Within HSE06 hybrid DFT, hafnium oxide (P4$_2$/nmc) (-0.8% strain applied along the [110] axis) is found to have a volume per atom of 10.8 Å³ per atom. In the lab, unstrained HfO2 (P21/c) shows a volume of 11.53 Å³/atom (diffraction).
MnPd5P (P4/mmm) was studied in r2SCAN meta-GGA, where its per-atom electron population of the occupied Mn(3d) states equals 5.4, its centroid of the occupied Mn 3d PDOS (E$_F$ = 0) equals -2.97 eV, its per-atom electron population of the occupied Pd(4d) states equals 9.3, its centroid of the occupied Pd 4d PDOS (E$_F$ = 0) equals -3.07 eV, its per-atom electron population of the occupied P(3p) states equals 3.4 and its centroid of the occupied P 3p PDOS (E$_F$ = 0) equals -5.39 eV.